Calculated properties

orthorhombic ZrPtSi (#62) by GGA-PBEsol => lowest optical phonon frequency at Γ (imaginary shown as negative) 80.64 cm-1, mean linear thermal expansivity at room temperature 7.503 ppm/K, Grüneisen coefficient at a temperature of 300 K 1.937, Cp (300 K) 68.40 J/(mol K), entropy at 298.15 K 86.73 J/(mol K)
TiW3 (Fm-3m) by GGA-PBEsol => lowest optical phonon frequency at Γ (imaginary shown as negative) 160.6 cm-1, mean linear thermal expansivity at room temperature 5.358 ppm/K, Grüneisen coefficient at a temperature of 300 K 1.685, Cp (300 K) 96.08 J/(mol K), entropy at 298.15 K 126.28 J/(mol K)
GaAl3P3As (Pmm2) by r²SCAN => lowest optical phonon frequency at Γ (imaginary shown as negative) 95.08 cm-1, mean linear thermal expansivity at room temperature 3.892 ppm/K, Grüneisen coefficient at a temperature of 300 K 0.604, Cp (300 K) 169.44 J/(mol K), entropy at 298.15 K 185.12 J/(mol K)
rhombohedral NiS by PET-OMAD-S (machine-learned potential) => lowest optical phonon frequency at Γ (imaginary shown as negative) 160.2 cm-1, mean linear thermal expansivity at room temperature 10.28 ppm/K, Grüneisen coefficient at a temperature of 300 K 1.579, Cp (300 K) 45.06 J/(mol K), entropy at 298.15 K 50.70 J/(mol K) [expt.: linear thermal expansion coefficient 14.5 10⁻⁶/K (295 K), heat capacity 47.1 J/(mol K) (γ, 298.15 K), standard entropy 53 J/(mol K) (millerite, 298.15 K)]
rhombohedral PbMgSeTe (#160) by GGA-PBEsol => lowest optical phonon frequency at Γ (imaginary shown as negative) 64.54 cm-1, mean linear thermal expansivity at room temperature 17.87 ppm/K, in-plane (⊥ c) coefficient of linear thermal expansion at room temperature 17.47 ppm/K, linear expansion coefficient α$_{∥c}$ at room temperature 18.66 ppm/K, Grüneisen coefficient at a temperature of 300 K 1.863, Cp (300 K) 100.04 J/(mol K)
monoclinic CuCdAlS$_3$ (#8) by r²SCAN => lowest optical phonon frequency at Γ (imaginary shown as negative) 59.99 cm-1, mean linear thermal expansivity at room temperature 7.117 ppm/K, Grüneisen coefficient at a temperature of 300 K 0.902, Cp (300 K) 133.80 J/(mol K), entropy at 298.15 K 182.70 J/(mol K)
c-TiS$_2$ by GGA-PBEsol => lowest optical phonon frequency at Γ (imaginary shown as negative) 77.54 cm-1, mean linear thermal expansivity at room temperature 14.91 ppm/K, Grüneisen coefficient at a temperature of 300 K 1.213, Cp (300 K) 67.74 J/(mol K), entropy at 298.15 K 76.83 J/(mol K) [expt.: TiS2 (A (low-temperature solid), P-3m1): heat capacity 67.91 J/(mol K) (298 K); TiS2 (C6 (CdI2 type), P-3m1): linear thermal expansion coefficient 19.4 10⁻⁶/K (along c, 298 K, near-stoichiometric, slightly Ti-rich); TiS2 (α, P-3m1): standard entropy 18.73 cal/(mol K) (298 K)]
Ta3Cu (Cmmm) by PET-OMAD-S (machine-learned potential) => lowest optical phonon frequency at Γ (imaginary shown as negative) 59.81 cm-1, mean linear thermal expansivity at room temperature 9.237 ppm/K, Grüneisen coefficient at a temperature of 300 K 1.988, Cp (300 K) 97.96 J/(mol K), entropy at 298.15 K 157.72 J/(mol K)
orthorhombic TiPtSi (#62) by GGA-PBEsol => lowest optical phonon frequency at Γ (imaginary shown as negative) 78.76 cm-1, mean linear thermal expansivity at room temperature 7.556 ppm/K, Grüneisen coefficient at a temperature of 300 K 1.850, Cp (300 K) 67.02 J/(mol K), entropy at 298.15 K 80.07 J/(mol K)
Al2B4N5As (R3) by r²SCAN => lowest optical phonon frequency at Γ (imaginary shown as negative) 226.2 cm-1, mean linear thermal expansivity at room temperature 3.604 ppm/K, Grüneisen coefficient at a temperature of 300 K 0.890, Cp (300 K) 162.7 J/(mol K), entropy at 298.15 K 104.03 J/(mol K)
Sc3CPb (Pm-3m) by PET-OMAD-S (machine-learned potential) => lowest optical phonon frequency at Γ (imaginary shown as negative) 125.5 cm-1, mean linear thermal expansivity at room temperature 9.327 ppm/K, Grüneisen coefficient at a temperature of 300 K 1.380, Cp (300 K) 109.95 J/(mol K), entropy at 298.15 K 136.35 J/(mol K)
Hf2NbIrO8 (Cmm2) by r²SCAN => lowest optical phonon frequency at Γ (imaginary shown as negative) 65.71 cm-1, mean linear thermal expansivity at room temperature 1.670 ppm/K, Grüneisen coefficient at a temperature of 300 K 0.462, Cp (300 K) 226.7 J/(mol K), entropy at 298.15 K 229.8 J/(mol K)
cubic Ta$_3$Pd (#223) by r²SCAN => lowest optical phonon frequency at Γ (imaginary shown as negative) 79.49 cm-1, mean linear thermal expansivity at room temperature 6.120 ppm/K, Grüneisen coefficient at a temperature of 300 K 1.705, Cp (300 K) 99.76 J/(mol K), entropy at 298.15 K 157.40 J/(mol K)
tetragonal SrB$_2$C$_2$ (#140) by GGA-PBEsol => lowest optical phonon frequency at Γ (imaginary shown as negative) 143.5 cm-1, mean linear thermal expansivity at room temperature 6.150 ppm/K, Grüneisen coefficient at a temperature of 300 K 1.027, Cp (300 K) 70.85 J/(mol K), entropy at 298.15 K 63.90 J/(mol K)
cubic HfZr$_3$C (#221) by PET-OMAD-S (machine-learned potential) => lowest optical phonon frequency at Γ (imaginary shown as negative) 124.5 cm-1, mean linear thermal expansivity at room temperature 6.511 ppm/K, Grüneisen coefficient at a temperature of 300 K 1.247, Cp (300 K) 112.30 J/(mol K), entropy at 298.15 K 162.80 J/(mol K)
orthorhombic SiO$_2$ (#20), at p = 4 GPa by r²SCAN => lowest optical phonon frequency at Γ (imaginary shown as negative) 56.29 cm-1, mean linear thermal expansivity at room temperature 10.43 ppm/K, Grüneisen coefficient at a temperature of 300 K 0.670, Cp (300 K) 43.71 J/(mol K), entropy at 298.15 K 42.48 J/(mol K) [expt.: SiO2 (alpha quartz, P3121) at ambient pressure: standard entropy 41.84 J/(mol K); SiO2 (amorphous) at ambient pressure: linear thermal expansion coefficient 0.55 10⁻⁶/K (bulk); SiO2 (quartz, P3121) at ambient pressure: Grüneisen parameter 0.68; SiO2 (α) at ambient pressure: heat capacity 44.43 J/(mol K) (298 K)]
PbSiS4 (I-4) by PET-OMAD-S (machine-learned potential) => lowest optical phonon frequency at Γ (imaginary shown as negative) 73.96 cm-1, mean linear thermal expansivity at room temperature 8.420 ppm/K, Grüneisen coefficient at a temperature of 300 K 0.232, Cp (300 K) 131.58 J/(mol K), entropy at 298.15 K 195.54 J/(mol K)
trigonal MgZn$_2$Se$_3$ (#156) by GGA-PBEsol => lowest optical phonon frequency at Γ (imaginary shown as negative) 43.17 cm-1, average electronic part of the relative permittivity 6.456, mean linear thermal expansivity at room temperature 6.084 ppm/K, Grüneisen coefficient at a temperature of 300 K 0.645, Cp (300 K) 141.00 J/(mol K), entropy at 298.15 K 213.00 J/(mol K)
orthorhombic TaMo (#65) by r²SCAN => lowest optical phonon frequency at Γ (imaginary shown as negative) 176.4 cm-1, mean linear thermal expansivity at room temperature 5.563 ppm/K, Grüneisen coefficient at a temperature of 300 K 1.648, Cp (300 K) 48.50 J/(mol K), entropy at 298.15 K 65.22 J/(mol K)
ZrTaN2 (P-3m1) by GGA-PBEsol => lowest optical phonon frequency at Γ (imaginary shown as negative) 145.8 cm-1, mean linear thermal expansivity at room temperature 6.369 ppm/K, in-plane (⊥ c) coefficient of linear thermal expansion at room temperature 9.079 ppm/K, linear expansion coefficient α$_{∥c}$ at room temperature 0.949 ppm/K, Grüneisen coefficient at a temperature of 300 K 1.873, Cp (300 K) 81.28 J/(mol K)
tetragonal CaS$_2$ (#140) by PET-OMAD-S (machine-learned potential) => lowest optical phonon frequency at Γ (imaginary shown as negative) 97.08 cm-1, mean linear thermal expansivity at room temperature 16.71 ppm/K, in-plane (⊥ c) coefficient of linear thermal expansion at room temperature 11.27 ppm/K, linear expansion coefficient α$_{∥c}$ at room temperature 27.59 ppm/K, Grüneisen coefficient at a temperature of 300 K 1.540, Cp (300 K) 69.24 J/(mol K)
tetragonal BaAl$_2$S$_4$ (#97) by PET-OMAD-S (machine-learned potential) => lowest optical phonon frequency at Γ (imaginary shown as negative) 41.55 cm-1, mean linear thermal expansivity at room temperature 15.88 ppm/K, in-plane (⊥ c) coefficient of linear thermal expansion at room temperature 23.28 ppm/K, linear expansion coefficient α$_{∥c}$ at room temperature 1.078 ppm/K, Grüneisen coefficient at a temperature of 300 K 1.062, Cp (300 K) 155.33 J/(mol K)
RuSi (Pnma) by GGA-PBEsol => lowest optical phonon frequency at Γ (imaginary shown as negative) 134.3 cm-1, mean linear thermal expansivity at room temperature 6.477 ppm/K, Grüneisen coefficient at a temperature of 300 K 1.673, Cp (300 K) 44.56 J/(mol K), entropy at 298.15 K 46.12 J/(mol K)
antifluorite Na$_2$S (#225) by DFT-LDA => lowest optical phonon frequency at Γ (imaginary shown as negative) 198.5 cm-1, mean linear thermal expansivity at room temperature 23.47 ppm/K, Grüneisen coefficient at a temperature of 300 K 1.328, Cp (300 K) 72.03 J/(mol K), entropy at 298.15 K 92.28 J/(mol K) [expt.: heat capacity 82.89 J/(mol K), standard entropy 23.4 cal/(mol K) (298 K)]